tetragonal Ti$_3$Au (space group P4/mmm, #123), (001)-plane biaxial strain: +1% | BEEF-vdW | min. optical phonon freq. at Γ (imag. as negative): 99.31 cm-1
orthorhombic RuAl$_2$(100) (space group Fddd, #70), 3.5 Å thin film | HSE12 | calculated band gap: 0.00 eV; vs lab value: bulk RuAl2 (Fddd): band gap = 0.3 eV (polycrystal, 95% dense, Arrhenius fit of resistivity above 500 K)